DFT results

vdW-DF-C09 run on hexagonal Sc2ZrS3 (space group P63/mmc, No. 194), neutral scandium self-interstitial, supercell size: 36 atoms finished: density of states within about 0.4 eV of the Fermi level = 0.513 states/eV per atom
r²SCAN run on tetragonal Cu4BeZn3 (space group P4/mmm, No. 123) finished: spin polarisation of the current, negative for the minority spin = 0.00 %, lowest plasma frequency of any direction = 8.22 eV, highest plasma frequency of any direction = 8.66 eV, resistivity times mean free path = 8.2 10⁻¹⁶ Ω m², resistivity times mean free path, along the best axis = 7.8 10⁻¹⁶ Ω m², resistivity times mean free path, along the worst axis = 9.1 10⁻¹⁶ Ω m²
PBEsol run on M-type LuTaO4 (space group C2/c), -0.8% biaxial strain in the (001) plane finished: lowest optical phonon at the zone centre (negative if imaginary) = 107.2 cm⁻¹, mean electronic relative permittivity = 4.847, long-wavelength refractive index (mean over directions) = 2.201; vs lab value: unstrained LuTaO4 (M'-type fergusonite, P2/a, P2/c): electronic permittivity 4.18 (ceramic, 300 K, infrared reflectivity fit)
r²SCAN run on W2Co (space group I4/mcm) finished: largest spin moment within a sphere = 0.47 μB
MACE-MPA-0 (machine-learned potential) run on Mg3Al2Si3O12 (space group Ia-3d), neutral O vacancy, 80-atom cell, from the pure elements finished: formation energy = 6.11 eV
r²SCAN run on Sr10O(AsO4)6 (space group P-6) finished: formation energy = -2.53 eV per atom
r2SCANh run on tetragonal MgAu2O4 (space group I41/a, No. 88) finished: calculated least direct gap = 2.72 eV, calculated band gap with spin-orbit coupling = 2.55 eV, density = 9.73 g/cm³, energy above competing phases = 13 meV/atom
r2SCAN+rVV10 run on AuSn4(110) deposited on Zr3GeO8(101) finished: shortest distance across = 2.23 Å, interface dipole = 0.92 eV
r²SCAN run on orthorhombic Sr3Zn4Sn4 (space group Immm, No. 71) finished: unscreened plasma energy of free electrons = 3.11 eV, least unscreened plasma energy over polarisations = 1.11 eV, lowest plasmon = 11.64 eV, sunlight absorbed by an opaque piece = 50 %, daylight through a 10 nm film = 18 %, width of hyperbolic range = 0.49 eV
r²SCAN run on cubic Sr2OsH6 (space group Fm-3m, No. 225), 189Os Mössbauer resonance finished: isomer shift against a source of ¹⁸⁹Ir (Os) = 0.33 mm/s, quadrupole coupling (Os) = 0.00 mm/s
r²SCAN run on hexagonal strontium aluminate (space group P63, No. 173) finished: energy above hull = 7 meV/atom, cohesive energy = 6.22 eV/atom, density = 3.55 g/cm³
r2SCAN+rVV10 with dielectric-dependent hybrid r2SCAN band edges run on CuInTe2(110)/GaSb(110) finished: valence offset (film less substrate) = -0.28 eV
r2SCAN with spin–orbit coupling run on triclinic NiRh3Ir (space group P-1, No. 2) finished: magnetic anisotropy constant = 0.70 MJ/m³, magnetic anisotropy energy = 0.29 meV per magnetic atom, magnetic anisotropy field = 6.6 T, magnetic hardness parameter = 3.50, bound on the energy product = 14 kJ/m³, spin magnetisation = 0.27 T
HSE06 run on triclinic Ag5Hf2F13 (space group P1, No. 1) finished: calculated least direct gap = 3.63 eV, calculated band gap with spin-orbit coupling = 3.52 eV
r²SCAN run on monoclinic Cu2HgSnTeS3 (space group Cm, No. 8), at a temperature of 300 K finished: lattice thermal conductivity within one 100 nm grain (a) = 0.98 W/(m K), lattice thermal conductivity within one 100 nm grain (b) = 1.1 W/(m K), lattice thermal conductivity within one 100 nm grain (c) = 0.83 W/(m K)
r2SCAN with spin–orbit coupling run on Hf2ZrCo2Si3 (space group Cmcm) finished: spin magnetisation = 0.14 T
r2SCAN, Reuss's bound at 300 K run on CaSnO3 (space group Pnma) finished: bulk modulus = 159 GPa; vs lab value: bulk modulus 163 GPa (GdFeO3-type perovskite, isothermal, from high-pressure compression)
PBEsol run on Ti4WRu3 (space group P4/mmm) finished: lowest optical phonon at the zone centre (negative if imaginary) = 77.89 cm⁻¹
r²SCAN run on triclinic CoTi7(CO3)16 (space group P-1, No. 2) finished: density = 2.71 g/cm³, energy above competing phases = 67 meV/atom, cohesive energy = 5.97 eV/atom
r2SCAN+rVV10 and r2SCAN run on monoclinic Bi(HSeO3)(SeO3) (space group Cc, No. 9) finished: strongest infrared line = 3129 cm-1, strongest infrared line's intensity = 3681 km/mol, total infrared intensity = 10004 km/mol, highest polar longitudinal frequency = 3186 cm-1
r²SCAN run on Ba2In4Sn3Ge (space group P-4m2) finished: volume = 30.6 Å³ per atom
r2SCAN with spin–orbit coupling run on monoclinic niobium dioxide (NbO2) (space group P21/c, No. 14) (remark: The undoped crystal's own electrons and holes change the coefficient by 10 μV/K or more up to 10¹⁸ per cm³ at 300 K, up to 10²⁰ at 600 K and up to 10²¹ at 900 K, and the second set's often at heavier doping and lower temperature too. Those values, of which some even have their sign reversed, hang on the gap, and on giving electrons and holes the same relaxation time. r2SCAN usually makes a gap too narrow. HSE06 gives these bands a gap of 0.99 eV) finished: undoped conductivity over relaxation time (best conducting, 300 K) = 0.012 ×10¹⁸ per Ω m s, undoped conductivity over relaxation time (best conducting, 600 K) = 0.93 ×10¹⁸ per Ω m s, undoped conductivity over relaxation time (best conducting, 900 K) = 4.2 ×10¹⁸ per Ω m s, undoped conductivity over relaxation time (second, 300 K) = 0.0062 ×10¹⁸ per Ω m s, undoped conductivity over relaxation time (second, 600 K) = 0.51 ×10¹⁸ per Ω m s, undoped conductivity over relaxation time (second, 900 K) = 2.3 ×10¹⁸ per Ω m s
r²SCAN run on Ag2ZnF5 (space group Cc) finished: effective density of valence states at 300 K = 6.3e+20 per cm³, distance to the next valence band of its spin = 0.00 eV, distance to the valence top of the other spin = 0.19 eV
r2SCAN+rVV10 run on monoclinic In2ZrS3 (space group P21/m, No. 11) finished: electron effective mass = 0.70 electron masses